Simulation summary

When LuCuGaO4 in No. 160 is calculated with r²SCAN, the theoretical density is 7.46 g/cm^3, the signed distance to the hull of all other phases (positive above) is 94 meV atom⁻¹, the cohesive energy per atom is 5.47 eV/atom and the DOS at the Fermi level is 0.06 per eV per atom.
We ran a study of an altermagnet's splitting in HSE06 (with r2SCAN+rVV10's k-mesh correction) on ScCrN2 in No. 69 (remark: from a coarse k-mesh) and found that its HSE06-calculated average altermagnetic (AM) splitting of opposite-spin bands is 0.058 eV.
We ran r²SCAN on LaAgAs2 in No. 129 and found that its signed distance to the hull of all other phases (positive above) is 22 meV atom⁻¹ and its DOS at the Fermi level is 0.21 per eV per atom.
When MoSi2-type OsAl2 (-0.5% (110) biaxial strain) is calculated with GGA-PBEsol, the G_Hill is 154.0 GPa, the Hill Young's modulus E_H is 370.4 GPa, the energy difference ΔE with respect to the unstrained lattice is 1.012 meV atom⁻¹, the average in-plane stress (σ_xx + σ_yy)/2 (tensile > 0) is -2.339 GPa and the ν_VRH is 0.202.
When SrBeGe in No. 187 is calculated with r²SCAN, the net magnetization is 0.0 μ_B/atom.
We ran GGA-PBE on NdCr2B6 in No. 71 and found that its shear modulus is 180 GPa and its elastic modulus (E) is 430 GPa.
We ran r²SCAN on WMo3N4 in No. 187 and found that its D(E) averaged from about 0.2 eV below to about 0.2 eV above E_F is 0.334 states/eV per atom, its G_Hill is 236.4 GPa, its Hill Young's modulus E_H is 585.4 GPa, its elastic stiffness constant C11 is 662.4 GPa, its elastic stiffness constant C12 is 214.0 GPa and its elastic stiffness constant C13 is 209.6 GPa.
When epsilon-titanium dihydride in No. 139 (at 6 GPa) is calculated with r2SCAN+rVV10, the calculated energy gap is 0.0 eV. When TiH2 (phase not stated) at ambient pressure is measured, the band gap is 0 eV (a metal, no gap).
We ran r2SCAN+rVV10 on NaCl-type tin monoarsenide and found that its volume is 23 Å3/atom.
When β-lithium aluminide is calculated with PBE+D3(BJ), the D(E) averaged from about 0.2 eV below to about 0.2 eV above E_F is 0.170 states/eV per atom and the average Fermi velocity is 5.443 10⁵ m/s.
When rock-salt BaTe in Fm-3m (+0.75% uniaxial strain along [110]) is calculated with PBEsol on HSE06 bands+SOC, the orientation-averaged electron mobility at 300 K is 55.99 cm²/(V s), the electron mobility parallel to the applied stress at 300 K is 56.09 cm²/(V s), the mean transverse electron mobility (⊥ to the loading axis, 300 K) is 55.93 cm²/(V s), the directionally averaged hole mobility at 300 K is 39.48 cm²/(V s), the longitudinal hole mobility μ_h (along the stress, T = 300 K) is 37.69 cm²/(V s) and the μ_p (⊥ stress, avg., 300 K) is 40.38 cm²/(V s).
When α-germanium monoselenide in No. 62 is calculated with HSE, the calculated E_g^dir is 1.19 eV. In the lab, it shows a smallest direct gap of 1.15 eV (single crystal, room-temperature absorption).
We ran r2SCAN+rVV10 on CsFeSnS3 in No. 63 and found that its theoretical density is 4.06 g/cm^3, its signed distance to the hull of all other phases (positive above) is 110 meV atom⁻¹ and its cohesive energy per atom is 3.86 eV/atom.
We ran r²SCAN on NaTcO(AsO4) in C2/c and found that its net magnetization is 0.0 μ_B/atom.
When MgTi4C2S in No. 187 is calculated with r²SCAN, the phonon-limited resistivity along the most conductive direction at 300 K is 18.63 μΩ-cm, the maximum-to-minimum directional resistivity ratio is 3.87, the Ziman resistivity ρ_e-ph at T = 77 K (r²SCAN) is 2.29 μΩ-cm, the Drude mean free time of electrons at 300 K from the r2SCAN functional is 21.0 fs, the ħω_p (r²SCAN) is 3.07 eV and the electrical resistivity of a square nanowire 8 nm wide at 300 K (r2SCAN) is 30.7 μΩ-cm.
When HfIr2 in No. 227 is calculated with GGA-PBE, the calculated energy gap is 0.0 eV.
When thenardite-type cadmium orthosilicate is calculated with HSE, the calculated energy gap is 3.2 eV.
When Li2CN2 in I4/mmm is calculated with HSE, the calculated E_g^dir is 4.87 eV, the theoretical density is 1.54 g/cm^3 and the signed distance to the hull of all other phases (positive above) is -326 meV atom⁻¹. Experiment gives it a density of 1.51 g/cm³ (tetragonal).
When UTiO5 in No. 57 is calculated with HSE06+D3, the calculated E_g^dir is 2.74 eV, the theoretical density is 6.72 g/cm^3 and the signed distance to the hull of all other phases (positive above) is 158 meV atom⁻¹.
When Y2CoRuI in No. 186 is calculated with r2SCAN+rVV10 (remark: the magnetic order is undecided), the highest magnetic moment on any atom is 1.36 μ_B, the saturation magnetic polarisation J_s is 0.19 T, the abs(P(E_F)) is 36 % and the energy gain of the FM state over the most stable alternative spin configuration is 4 meV per magnetic atom.
We ran r2SCAN+D3(BJ) on CsCl-type caesium bromide in No. 221 and found that its conduction-band effective mass is 0.32 m_0.
When CsHgI2Br in No. 55 is calculated with r2SCAN+rVV10, the volume is 41 Å3/atom.
When LaMn2GeSi in No. 107 is calculated with r²SCAN, the ΔE_f is -0.6 eV/atom.
When LiTb2CdPb2 in No. 156 is calculated with PBEsol, at 300 K with vibrations, the PBEsol volume at 300 K including vibrational effects is 24.69 Å3/atom.
We ran HSE on YInF6 in No. 2 and found that its calculated E_g^dir is 7.01 eV.
When Y2C2S in No. 12 is calculated with GGA-PBEsol, the theoretical density is 4.76 g/cm^3 and the DOS at the Fermi level is 0.26 per eV per atom.
We ran PET-MAD-S 1.6+D3(BJ) (machine-learned potential) on a sheet of InGaSSe in R3m (1 layer) and found that its energy of cleavage is 0.3 J/m^2.
When MgHgIn in No. 62 is calculated with r²SCAN, the theoretical density is 8.14 g/cm^3, the cohesive energy per atom is 1.64 eV/atom and the DOS at the Fermi level is 0.36 per eV per atom.
We ran GGA-PBEsol on ZrSiC2 in No. 156 (+1.2% [11-20] uniaxial strain) and found that its calculated energy gap is 0.9 eV.
We ran r²SCAN on ScZr2NbAu2 in No. 123 and found that its theoretical density is 9.96 g/cm^3, its signed distance to the hull of all other phases (positive above) is 40 meV atom⁻¹, its cohesive energy per atom is 5.25 eV/atom and its DOS at the Fermi level is 0.93 per eV per atom.
When GePoO4 in No. 141 is calculated with HSE, the calculated E_g^dir is 4.78 eV.
When LaAuCd in P-62m is calculated with r²SCAN, the theoretical density is 9.84 g/cm^3, the signed distance to the hull of all other phases (positive above) is -28 meV atom⁻¹, the cohesive energy per atom is 3.54 eV/atom and the DOS at the Fermi level is 0.82 per eV per atom.